HgHfF6 (R-3) was studied in r2SCAN, where its net magnetization equals 0.00 Bohr magnetons per atom.
Within r2SCAN+rVV10, BaY2F8 (C2/m) is found to have a volume per atom of 13.8 Å³ per atom.
SiBr2 (Pnma) was studied in r2SCAN with spin-orbit coupling, where its spin splitting at the top of the valence band with the r2SCAN meta-GGA equals 0.000 meV, its Rashba spin-orbit coupling strength at the top of the valence band in r2SCAN equals 0.00 eV Å, its CBM spin splitting (r2SCAN) equals 0.000 meV, its Rashba parameter at the conduction band minimum (r2SCAN) equals 0.00 eV Å and its r2SCAN VBM valley splitting equals 0.000 meV.
Within PBEsol, La6LuGa (Fm-3m) is found to have a net magnetization of 0.00 Bohr magnetons per atom.
Sc2GaN3 (I4/mmm) was studied in mBJ, where its me* equals 0.39 m0.
Li2PdH2 (I4/mmm) was studied in r2SCAN, where its charge-current spin polarization Pj (majority spin positive) equals 0.0 %.
Within PBEsol, β-HgS is found to have a volume per atom of 25.5 Å³ per atom. When it is measured, the volume is 25.05 Å³/atom (diffraction).
LiTe2Cl3 (C2/m) was studied in r2SCAN+D4 (remark: without LO-TO splitting), where its highest Γ-point phonon frequency equals 401 cm⁻¹.
Within PBEsol, AlB2-type TaB2 (P6/mmm) (-3.6% uniaxial strain along [11-20], other dimensions held) is found to have an intrinsic resistivity at 300 K of 8.1 μΩ-cm. Experimentally, unstrained TaB2 (hexagonal, P6/mmm) has a resistivity of 37.4 μΩ cm.
rocksalt PbTe (Fm-3m) was studied in PBEsol (remark: without LO-TO splitting), where its highest Γ-point phonon frequency equals 45 cm⁻¹. In the lab, it shows a highest zone-centre phonon of 31.7 cm⁻¹ (a transverse optical mode, at 300 K).
NaCdMoF6 (P-31c) was studied in r2SCAN+U, where its mass density equals 4.45 g/cm³ and its energy above the convex hull of competing phases equals 35 meV per atom.
HfZrN2 (P-6m2) was studied in PBE, where its density of states within about 0.2 eV of the Fermi energy equals 0.265 states/eV per atom, its G_VRH equals 150.8 GPa, its Young's modulus (Voigt–Reuss–Hill average) equals 377.4 GPa, its second-order elastic constant C11 equals 495.7 GPa, its second-order elastic constant C12 equals 145.3 GPa and its second-order elastic constant C13 equals 117.3 GPa.
Within PBEsol, hexagonal diamond Sn (P6_3/mmc) is found to have a second-order elastic constant C44 of 18.53 GPa, a VRH Poisson's ratio of 0.272, an empirically estimated Vickers hardness of 3.436 GPa, an isotropic aggregate VP of 3.583 km s⁻¹, a polycrystalline transverse sound velocity of 2.005 km s⁻¹ and a Debye temperature derived from elastic moduli of 203.5 K. Experiment gives Sn (I41/amd) a Poisson's ratio of 0.33 (293 K, annealed), a longitudinal speed of sound of 3320 m/s, or 3.32 km/s (298 K, rolled), a transverse speed of sound of 1.67 km/s (298 K) and a Debye temperature of 200 K (low-temperature value). Experiment gives Sn (body-centred tetragonal, I41/amd) a Vickers hardness of 5.2 kgf/mm².
Within HSE06, Cs2HfF6 (P-3m1) is found to have a computed minimum direct band gap of 9.68 eV.
Cu6I5Cl (P3m1) was studied in r2SCAN+rVV10, where its mass density equals 5.83 g/cm³ and its cohesive energy equals 3.01 eV/atom.
TlPo2 (I4/mmm) was studied in r2SCAN+rVV10, from the optical spectrum, where its Drude plasma frequency equals 6.80 eV.
Pb2CoTeO6 (P21/c) was studied in r2SCAN+U, where its computed electronic band gap equals 2.58 eV.
β-tin Si (I4_1/amd) was studied in SCAN, where its density of states within about 0.2 eV of the Fermi energy equals 0.328 states/eV per atom, its Fermi-surface average of vF equals 13.05 10⁵ m/s and its energy difference ΔE relative to the diamond-type (A4) structure equals 414.5 meV per atom.
Within HSE06, Li2CO3 (P42mc) is found to have a computed minimum direct band gap of 6.90 eV and a mass density of 1.78 g/cm³. As measured, Li2CO3 (C2/c) has an optical gap of 7.5 eV (roughly, between 7.1 and 7.6 eV by the onset's assumed shape, at 295 K, by reflection electron energy loss spectroscopy) and a density of 2.11 g/cm³ (273 K).
Within r2SCAN, NaYP2O7 (P2_1) is found to have a volume per atom of 13.9 Å³ per atom.
Na4WO5 (P-1) was studied in r2SCAN, where its mass density equals 4.98 g/cm³, its energy above the convex hull of competing phases equals -131 meV per atom and its cohesive energy equals 4.82 eV/atom.
LuSCl (Pmmn) (orbitals: Cl Lu S) was studied in r2SCAN+rVV10, where its exfoliation energy equals 14.5 meV/Å^2, its Cl s contribution to the monolayer valence band maximum equals 0.0 %, its relative Cl-p weight at the valence band edge of the isolated layer equals 10 %, its Lu s contribution to the monolayer valence band maximum equals 0.0 %, its Lu d-orbital contribution to the VBM of an isolated layer equals 6 % and its share of Lu f at the top of a free layer's filled states equals 3 %.
Within PBE, Mn2VF6 (P4_2/mnm) is found to have a mass density of 3.83 g/cm³ and a cohesive energy of 4.61 eV/atom.
Within r2SCAN, Pd2B (Pnnm) is found to have a mass density of 9.76 g/cm³, an energy above the convex hull of competing phases of -32 meV per atom, a cohesive energy of 5.07 eV/atom and a N(EF) of 0.26 per eV per atom. Experiment gives it a density of 9.93 g/cm³ (anti-CaCl2 type, calculated from lattice constants, X-ray).